Calculated properties

As measured, unstrained SiC (F-43m) has a volume of 10.35 Å³/atom (diffraction). According to DFT-PBEsol, β-SiC (biaxial ε$_{∥}$ = +1%, (110) plane) has a volume of 11 Å³/atom.
According to DFT-r2SCAN, CdSe$_{2}$C$_{2}$N$_{2}$ (space group P2$_{1}$/c, #14) has a volume of 21 Å³/atom.